DFT results

compound & symmetry & system & method & remark & result & measured \\
\hline
CsNa$_{2}$TiCl$_{6}$ & P1 & - & r2SCAN+U+rVV10 & - & net magnetization 0.10 μB/atom & - \\
HoMn2Ge2 & I4/mmm & - & r2SCAN & - & principal EFG component V$_{zz}$ at the Mn site -0.20 ×10²¹ V/m²; asymmetry parameter of the electric field gradient at Mn 0.27; magnitude of the Mn quadrupole coupling constant 1.57 MHz; position of the highest-frequency peak in the manganese NQR spectrum 0.465 MHz; principal EFG component V$_{zz}$ at the Ge site 8.87 ×10²¹ V/m²; asymmetry parameter of the electric field gradient at Ge 0.00 & - \\
LaAuIn$_{6}$ & P4/mmm & - & r2SCAN & - & reflection dip wavelength λ$_{dip}$ 690 nm; reflectance at the dip minimum 63 % & - \\
manganese sulphate & F-43m & - & r2SCAN+U & - & maximum local spin magnetic moment μ$_{spin}$ within a sphere 4.10 Bohr magnetons & MnSO4 (Cmcm): ordered moment 4.8 μB (for Mn, 4.2 K, neutron powder diffraction) \\
Pd2Sn & Pnma & - & r2SCAN & - & highest lattice vibrational frequency 201 cm⁻¹; mean vibrational frequency 121 cm⁻¹; Debye characteristic temperature from the first moment of the phonon spectrum 231 K; largest frequency gap in the phonon band structure 0 cm⁻¹; ZPVE 22.4 meV/atom; specific heat at constant volume at 298 K 0.219 J g⁻¹ K⁻¹ & - \\
MnGaSe$_{3}$ & Cmc2$_{1}$ & - & r2SCAN+rVV10 & - & elastic shear modulus 18.7 GPa; Young's modulus of elasticity 48.0 GPa; Poisson ratio (ν) 0.29; D$_{calc}$ 5.26 g/cm^3; bulk modulus B 32.1 GPa; Ranganathan–Ostoja-Starzewski anisotropy index 2.5 & - \\
Na2AuAs & Cmcm & electrons & r2SCAN + SOC & The undoped crystal's own electrons and holes change the coefficient by 10 μV/K or more up to 10¹⁸ per cm³ at 600 K and up to 10¹⁹ at 900 K, and the second set's often at heavier doping and lower temperature too. Those values hang on the gap, and on giving electrons and holes the same relaxation time. r2SCAN usually makes a gap too narrow. HSE06 gives these bands a gap of 0.69 eV & peak relaxation-time-normalized power factor at room temperature 6.7 ×10¹⁰ W/(m K² s); peak relaxation-time-normalized power factor at 600 K 20 ×10¹⁰ W/(m K² s); peak relaxation-time-normalized power factor at 900 K 38 ×10¹⁰ W/(m K² s) & - \\
thallous arsenate & P6$_{3}$ & - & r2SCAN & - & Kurtz–Perry effective second-harmonic generation coefficient d$_{KP}$ 4.11 pm/V; maximum SHG coefficient d for parallel pump and harmonic polarizations 9.95 pm/V; Miller's delta 0.120 pm/V & - \\
SrCaPb$_{2}$Cl$_{8}$ & P2/m & - & r2SCAN+rVV10 & - & E above hull 64 meV/atom; cohesive energy 3.84 eV/atom; D$_{calc}$ 3.74 g/cm^3; formation energy with SOC -2.050 eV/atom & - \\
Tl$_{3}$SrNi$_{2}$F$_{9}$ & P-3m1 & - & r2SCAN+U & - & E above hull 32 meV/atom; D$_{calc}$ 6.94 g/cm^3; formation energy with SOC -2.488 eV/atom & - \\
CuBSeS & I212121 & (102) surface & r2SCAN & - & surface energy 0.39 J/m^2 & - \\
BaAu & Pnma & - & r2SCAN & - & highest lattice vibrational frequency 102 cm⁻¹; mean vibrational frequency 63 cm⁻¹; Debye characteristic temperature from the first moment of the phonon spectrum 120 K; largest frequency gap in the phonon band structure 0 cm⁻¹; ZPVE 11.6 meV/atom; specific heat at constant volume at 298 K 0.148 J g⁻¹ K⁻¹ & - \\
Y$_{6}$Ga$_{2}$Al & Immm & - & r2SCAN & - & interband contribution to ε$_{2}$ at 3 eV 9.8; interband contribution to ε$_{2}$ at 5 eV 6.7 & - \\
W$_{2}$B/SiGe(001) Schottky junction & - & - & r2SCAN & - & areal energy density of the interface 1.68 J/m^2 & - \\
C24H32N4O6 & P-1 & - & r2SCAN+rVV10 shifted to the HSE06 gap & - & n (λ = 589 nm, E at 51° to b) 1.53; refractive index at 589 nm at 41° to the c axis 1.79; index of refraction at 27° to the a-axis for a wavelength of 589 nm 1.80 & - \\
BaDyFe$_{4}$O$_{7}$ & P1 & - & r2SCAN+U and HSE06 & - & frequency of the strongest IR mode 386 cm⁻¹; highest infrared intensity among the vibrational modes 1255 km/mol; total infrared intensity 9106 km/mol; highest polar LO phonon frequency 649 cm⁻¹ & - \\